Simulation summary

rocksalt LaSb / LDA / volume per atom 32.7 Å³ per atom; vs experiment: volume = 34.35 Å³/atom (diffraction)